| compound | space group | case | lab value | method | result |
|---|---|---|---|---|---|
| Ba₂Pd₄AuGa₃ | P4̄m2 | - | - | r2SCAN | hull distance 112 meV atom⁻¹; cohesive energy of the solid 3.91 eV atom⁻¹; DOS(E_F) 0.45 per eV per atom; unrenormalized Sommerfeld coefficient γ_0 10.5 mJ/(mol K²); theoretical density 8.53 g/cm³; formation energy E_f calculated with spin–orbit coupling (SOC) -0.661 eV atom⁻¹ |
| bridgmanite (MgSiO₃) | - | - | heat capacity = 80.6 J/(mol K) (300 K, differential scanning calorimetry) | r2SCAN | heat capacity C_v at 50 K 2.5 J/(mol K); heat capacity C_v at 100 K 17.0 J/(mol K); heat capacity C_v at 200 K 54.5 J/(mol K); heat capacity C_v at 298 K 80.5 J/(mol K); heat capacity C_v at 600 K 110.0 J/(mol K); heat capacity C_v at 1000 K 119.0 J/(mol K) |
| Ta5Ni | Cmmm | - | - | PBEsol+DMFT | linear specific heat coefficient γ 13.632 mJ/(mol K²) |
| Ca₂La₃Bi₃ | P6₃/mcm | - | - | r²SCAN+rVV10 | hull distance 56 meV atom⁻¹; cohesive energy of the solid 4.07 eV atom⁻¹; DOS(E_F) 0.36 per eV per atom; unrenormalized Sommerfeld coefficient γ_0 6.88 mJ/(mol K²); theoretical density 7.06 g/cm³; formation energy E_f calculated with spin–orbit coupling (SOC) -0.956 eV atom⁻¹ |
| PuSe | R3̄m | - | - | r2SCAN | hull distance 0.0 meV atom⁻¹; cohesive energy of the solid 4.82 eV atom⁻¹; DOS(E_F) 0.70 per eV per atom; unrenormalized Sommerfeld coefficient γ_0 3.28 mJ/(mol K²); theoretical density 10.51 g/cm³; formation energy E_f calculated with spin–orbit coupling (SOC) -1.880 eV atom⁻¹ |
| NiSe | R3̄m | atomically thin sheet, 3 layers | - | PBEsol+DMFT | linear specific heat coefficient γ 4.812 mJ/(mol K²) |
| Rb₄CdPu₃S₈ | R3̄m | - | - | r²SCAN+rVV10 | hull distance 3 meV atom⁻¹; cohesive energy of the solid 4.24 eV atom⁻¹; DOS(E_F) 0.57 per eV per atom; unrenormalized Sommerfeld coefficient γ_0 21.4 mJ/(mol K²); theoretical density 5.45 g/cm³; formation energy E_f calculated with spin–orbit coupling (SOC) -1.707 eV atom⁻¹ |
| CsPuO₂ | R3̄m | - | - | r2SCAN | hull distance 47 meV atom⁻¹; cohesive energy of the solid 5.04 eV atom⁻¹; DOS(E_F) 0.11 per eV per atom; unrenormalized Sommerfeld coefficient γ_0 1.04 mJ/(mol K²); theoretical density 8.54 g/cm³; formation energy E_f calculated with spin–orbit coupling (SOC) -2.626 eV atom⁻¹ |